DFT results

crystal & space group & system & functional & remark & E$_{form}$ [eV per atom] & measured \\
\hline
KAg2BN2 & I4/mmm & - & PET-OMat-S (machine-learned potential) & - & 0.05 & - \\
Li$_5$Al$_6$H$_5$ & I4/mmm, #139 & - & r2SCAN+rVV10 & - & -0.23 & - \\
KTaB$_2$O$_6$ & Pna2$_1$, #33 & - & r2SCAN+rVV10 & - & -2.80 & - \\
Li$_3$B$_7$O$_{12}$ & P$\bar{1}$, #2 & - & r²SCAN & - & -2.59 & - \\
NaCaPd6Ge & R3m & - & r²SCAN & - & -0.47 & - \\
RbSrCl3 & P4/mmm & - & r2SCAN+rVV10 & - & -2.58 & - \\
Ni$_2$RhPd$_2$ & I4mm, #107 & - & r²SCAN & - & 0.03 & - \\
TaHfCN & P4/mmm, #123 & - & PET-OMat-S (machine-learned potential) & - & -1.18 & - \\
CaCu$_3$Ga$_2$ & Cmmm, #65 & - & GGA-PBEsol & - & -0.29 & - \\
ClF·HF & P2$_1$, #4 & - & r2SCAN+D4 & - & -1.01 & - \\
rhombohedral molybdenum(IV) sulfide & - & - & r2SCAN+D4 & - & -1.00 & MoS2 (P63/mmc): formation enthalpy = -65.8 kcal/mol, or -0.951 eV/atom (298 K) \\
BaLi$_3$ & Fm$\bar{3}$m, #225 & - & PET-OMAD-S (machine-learned potential) & - & 0.10 & - \\
AuSbTe$_4$ & P2/m, #10 & - & r2SCAN+rVV10 & - & -0.05 & - \\
Cs$_2$HgZrF$_6$ & Fm$\bar{3}$m, #225 & - & r²SCAN & - & -3.21 & - \\
W$_5$Ti$_3$ & R32, #155 & - & GGA-PBE & doubtful: it includes the strain energy of another functional's geometry & 0.08 & - \\
YHfSbO$_6$ & P312, #149 & - & r²SCAN & - & -2.95 & - \\
Hg$_3$Sb$_2$F$_{12}$ & P$\bar{1}$, #2 & - & r2SCAN+D4 & - & -2.09 & - \\
Cs$_2$BaEuCl$_6$ & P2$_1$/c, #14 & - & GGA-PBE & - & -2.33 & - \\
hexagonal titanium diboride & - & spin-restricted & r²SCAN & - & -1.11 & TiB2 (P6/mmm): formation enthalpy = -1.112 eV/atom (298 K, electromotive force) \\
HfWCN & P3m1, #156 & - & GGA-PBEsol & - & -0.70 & - \\
TaNbRe$_2$ & Fm$\bar{3}$m, #225 & - & r²SCAN & - & -0.43 & - \\
Cs$_3$Bi (caesium bismuthide) & Cmcm, #63 & - & GGA-PBE & - & -0.22 & - \\
UHf2C3 & Immm & - & r²SCAN & - & -0.79 & - \\
rock-salt cesium bromide & Fm$\bar{3}$m, #225 & - & GGA-PBE & - & -1.81 & CsBr (Pm-3m): formation enthalpy = -405.8 kJ/mol (298 K) \\
Li$_4$VO$_4$F & Cc, #9 & - & GGA-PBE & - & -2.50 & - \\
Na$_4$AuSb$_2$ & R$\bar{3}$m, #166 & - & r²SCAN & - & -0.47 & - \\
ZrPtSn & F$\bar{4}$3m, #216 & - & r²SCAN & - & -1.15 & - \\
RbNaCdO$_2$ & I$\bar{4}$m2, #119 & - & r²SCAN & - & -1.22 & - \\
Na$_2$SiTe$_3$ & P$\bar{1}$, #2 & - & r2SCAN+rVV10 & - & -0.63 & - \\
In2BP3 & I-4m2 & - & GGA-PBE & - & 0.05 & - \\
Y$_4$C$_4$IBr$_3$ & - & two-dimensional crystal & r²SCAN & doubtful: it includes the strain energy of another functional's geometry & -1.34 & - \\
LaYRh6H2 & Fm-3m & - & r²SCAN & - & -0.45 & - \\